First-principles data

RbCaBr3 in Pnma | r²SCAN+rVV10 | ω_max 249 cm⁻¹ | highest long-wavelength LO phonon frequency ωLO 249 cm⁻¹ | phonon band center 100 cm⁻¹ | Debye temperature θD from the average phonon frequency 193 K | max. phononic bandgap width 33 cm⁻¹ | zero-point energy (ZPE) 18.7 meV per atom
CaSi2B2O8 in No. 2 | DFT-r2SCAN | ω_max 1265 cm⁻¹ | highest long-wavelength LO phonon frequency ωLO 1264 cm⁻¹ | phonon band center 579 cm⁻¹ | Debye temperature θD from the average phonon frequency 1111 K | max. phononic bandgap width 10 cm⁻¹ | zero-point energy (ZPE) 107.7 meV per atom; vs experiment: CaSi2B2O8 (Pnma): Debye temperature = 723 K (single crystal, from elastic constants, mean sound speed from measured single-crystal elastic constants)
CuF3 in No. 204 | DFT-r2SCAN | ω_max 612 cm⁻¹ | highest long-wavelength LO phonon frequency ωLO 612 cm⁻¹ | phonon band center 307 cm⁻¹ | Debye temperature θD from the average phonon frequency 588 K | max. phononic bandgap width 60 cm⁻¹ | zero-point energy (ZPE) 57.0 meV per atom
Mg14CoMnO16 in No. 123 | r²SCAN+U | ω_max 692 cm⁻¹ | highest long-wavelength LO phonon frequency ωLO 683 cm⁻¹ | phonon band center 384 cm⁻¹ | Debye temperature θD from the average phonon frequency 736 K | max. phononic bandgap width 0 cm⁻¹ | zero-point energy (ZPE) 71.4 meV per atom
NiZrTeO6 in No. 163 | r²SCAN+U | ω_max 706 cm⁻¹ | highest long-wavelength LO phonon frequency ωLO 706 cm⁻¹ | phonon band center 378 cm⁻¹ | Debye temperature θD from the average phonon frequency 724 K | max. phononic bandgap width 33 cm⁻¹ | zero-point energy (ZPE) 70.2 meV per atom
TlIrBr6 in No. 12 | r²SCAN+rVV10 | ω_max 229 cm⁻¹ | highest long-wavelength LO phonon frequency ωLO 225 cm⁻¹
Mg3Al2N4 in No. 15 | DFT-r2SCAN | ω_max 867 cm⁻¹ | highest long-wavelength LO phonon frequency ωLO 867 cm⁻¹ | phonon band center 437 cm⁻¹ | Debye temperature θD from the average phonon frequency 839 K | max. phononic bandgap width 0 cm⁻¹ | zero-point energy (ZPE) 81.3 meV per atom
Cs2BaThS4 in No. 10 | r²SCAN+rVV10 | ω_max 292 cm⁻¹ | highest long-wavelength LO phonon frequency ωLO 292 cm⁻¹ | phonon band center 135 cm⁻¹ | Debye temperature θD from the average phonon frequency 260 K | max. phononic bandgap width 18 cm⁻¹ | zero-point energy (ZPE) 25.2 meV per atom
ordered Sn0.5Ge0.5Te in No. 6 | r²SCAN+rVV10 (remark: may be too low, without LO-TO splitting) | ω_max 164 cm⁻¹
SrIn2N2 in No. 194 | DFT-r2SCAN | ω_max 521 cm⁻¹ | highest long-wavelength LO phonon frequency ωLO 515 cm⁻¹ | phonon band center 252 cm⁻¹ | Debye temperature θD from the average phonon frequency 483 K | max. phononic bandgap width 100 cm⁻¹ | zero-point energy (ZPE) 46.8 meV per atom
ZnMoO4 in No. 14 | DFT-r2SCAN | ω_max 971 cm⁻¹ | highest long-wavelength LO phonon frequency ωLO 971 cm⁻¹ | phonon band center 370 cm⁻¹ | Debye temperature θD from the average phonon frequency 710 K | max. phononic bandgap width 242 cm⁻¹ | zero-point energy (ZPE) 68.9 meV per atom
Sr4BiPO in I4mm | r²SCAN+rVV10 | ω_max 423 cm⁻¹ | highest long-wavelength LO phonon frequency ωLO 366 cm⁻¹ | phonon band center 147 cm⁻¹ | Debye temperature θD from the average phonon frequency 282 K | max. phononic bandgap width 36 cm⁻¹ | zero-point energy (ZPE) 27.4 meV per atom